[r²SCAN] LiPtBi₂ (space group P3̄m1, trigonal): plasma energy ħω_p = 5.27 eV, Fermi-surface rms average of v_F = 9.33 ×10⁵ m/s, resistivity–mean free path product (ρλ) = 17.1 ×10⁻¹⁶ Ω m², lowest Drude plasma frequency = 3.91 eV, ħω_p (max) = 5.84 eV, resistivity–mean free path product along the best axis = 14.1 ×10⁻¹⁶ Ω m²
[a hydrogen-like model (on r2SCAN's band mass)] CdZnGe₂P₄ (space group I4̄, tetragonal), P-site C (remark: a hydrogen-like estimate): defect acceptor level above the valence band edge = 0.03 eV, ionisation energy of the defect's deepest level with respect to the closer band edge = 0.03 eV
[GGA-PBEsol] wurtzite-stannite copper zinc tin sulfide, -1.2% biaxial strain in the (010) plane: atomic volume = 19 A^3/atom; vs observed: unstrained Cu2ZnSnS4 (I-4): volume 20.02 Å³/atom (293 K, diffraction)
[non-SCC DFTB (tight binding)] orthorhombic tridymite (silicon dioxide) (space group C222₁, orthorhombic), +1.6% uniaxial strain along [100]: E_strain = 0.491 meV per atom, σ (uniaxial, tension positive) = 0.690 GPa
[r2SCAN+rVV10] hexagonal C (0001)/AuSn (0001): ideal work of separation = 0.42 J/m², shortest interatomic distance across the interface = 3.33 Å, Φ(C) − Φ(AuSn) = -0.28 eV
[MS2] KZn₄(BO₃)₃ (space group P2/c, monoclinic): heat of formation = -1.9 eV per atom
[r2SCAN+U] Na2HgNiF6 (space group P21/c): energy above the convex hull = 24 meV per atom, crystallographic density D_x = 5.39 g/cm^3, energy of formation including the spin-orbit interaction = -2.356 eV per atom
[r2SCAN with HSE06 band edges] CoPSe (cobalt phosphoselenide) (space group Pbca, orthorhombic), Se-site Sb, in the growth that favours it most (remark: further charges may be stable): E_form (E_F at midgap) = 0.94 eV
[r²SCAN] Ca2AgZnF8 (space group P-1) (remark: has imaginary modes; without LO-TO splitting): highest optical phonon frequency at Γ = 447 cm^-1
[r2SCAN+rVV10] RbNpSnTe₃ (space group P2₁/m, monoclinic): effective density of states in the valence band at 300 K = 1.1e+20 cm⁻³, spacing between the uppermost valence band and the next one of like spin = 0.00 eV, magnitude of the VBM offset between spin channels = 0.56 eV
[HSE] HfSiO4 (space group I41/amd), La on Hf's site next to P on Si's site (remark: La_Hf–P_Si(-4) has rearranged away from the named sites; some electrons of La_Hf–P_Si(-4) may be the host's own; La_Hf–P_Si(-4) may not be converged; some electrons of P_Si(-3) may be the host's own): binding energy of the complex for La_{Hf}⁻ + P_{Si}³⁻ -> (La_{Hf}-P_{Si})⁴⁻ (positive if bound) = -0.50 eV
[r2SCAN+rVV10] Cr₂TiTe₄ (space group C2/m, monoclinic), (201̄) surface, top layer Te, then Cr: work function Φ = 4.7 eV
[r2SCAN+rVV10 with HSE06 band edges] Nb₃Au (110) on a SiC (110) (F4̄3m) substrate (remark: this method failed a lab check: a barrier's change between two metals on one substrate): n-type Schottky barrier height = 0.62 eV, p-type Schottky barrier height = 1.60 eV
[r2SCAN+rVV10] K₂HgI₃Br (space group Ama2, orthorhombic): Br 4p PDOS per atom integrated over occupied states = 5.7, occupied Br 4p band centre relative to the VBM = -1.21 eV
[r2SCAN+rVV10] Rb₂Ce₂TiS₆ (space group C2/m, monoclinic): net magnetization = 0.2 Bohr magnetons per atom
[r²SCAN] Fe₄RhIr₃ (space group Pmmm, orthorhombic): calculated band gap with SOC = 0.00 eV
[r²SCAN] AcAgHg₂F₈ (space group I4̄m2, tetragonal): heat of formation = -2.5 eV per atom
[Stillinger-Weber (force field)] HgZn₄SeTe₄ (space group Cm, monoclinic), at 1.5 GPa: atomic volume = 27 A^3/atom
[r²SCAN] rock-salt InSe (space group Fm-3m): cell length a = 5.863 Å, crystallographic density D_x = 6.387 g/cm^3, mean nearest-neighbour (NN) spacing = 2.932 Å, smallest first-neighbour distance of indium = 2.932 Å, longest In–X distance (X = first-shell neighbor) = 2.932 Å; vs observed: InSe (phase not stated): density 5.55 g/cm³
[rev-vdW-DF2] BI₃ (boron iodide) (space group P6₃/m, hexagonal), at 2 GPa: atomic volume = 33 A^3/atom; vs observed: BI3 (P63/m) at ambient pressure: volume 38.48 Å³/atom (diffraction)
[r2SCAN+rVV10] AlP (110)/NaI (110): ideal work of separation = 0.329 J/m², shortest interatomic distance across the interface = 2.71 Å, dipole-induced potential shift at the interface = 0.842 eV
[r²SCAN] Pr₂Cu₂Cd (space group C2/m, monoclinic) (remark: metallic, and in good metals electrons carry most of the heat): ratio of bulk to shear moduli (K/G) = 3.24, longitudinal acoustic velocity = 3.31 km s⁻¹, transverse speed of sound = 1.55 km s⁻¹, mean sound velocity v_m = 1.74 km s⁻¹, characteristic Debye temperature Θ = 181 K, theoretical minimum κ_L = 0.44 W/mK
[r²SCAN] SnPbYI₇ (space group Cm, monoclinic): electron effective mass m* = 0.38 m_e
[HSE06+D3] C₁₈H₁₆Cl₂N₄Pd (space group P1̄, triclinic): calculated bandgap energy = 4.2 eV
[r2SCAN and HSE06] ZnMnCr4S8 (space group F-43m) (remark: signs depend on the cell's orientation): piezoelectric polarisation per unit strain, e14 = 0.07 C/m2
[r2SCAN+rVV10] TaTe2Cl2 (space group C2/m): electron effective mass along an axis tilted 3 degrees from [101̄] = 0.19 m_e, electron effective mass along an axis tilted 16 degrees from [101] = 1.4 m_e, m_e* along b = 6.7 m_e
[r2SCAN+rVV10] BiScSe₃ (space group P2₁/m, monoclinic), (001) surface, top layer Se, then Bi: outward displacement of the outermost Se atoms relative to the slab centre = -0.20 Å
[r²SCAN] AlVO4 (space group I-4): heat of formation = -2.8 eV per atom
[SevenNet-0 (machine-learned potential)] KBiSTe (space group R3m, rhombohedral): heat of formation = -0.7 eV per atom
[HSE] InAlTe2 (space group Cm): crystallographic density D_x = 5.063 g/cm^3, mean nearest-neighbour (NN) spacing = 2.768 Å, cell length a = 6.898 Å, cell parameter along the b axis = 12.68 Å, c = 6.866 Å, conventional-cell β = 119.9 deg
[r²SCAN] ZrTiCSb (space group P3̄m1, trigonal): L* value = 77, a* value = 1, b* = 9, CIE 1976 a,b chroma = 9
[r²SCAN] Al₃SiCN₃ (space group P3m1, trigonal): shear modulus = 145 GPa, Young's modulus = 355 GPa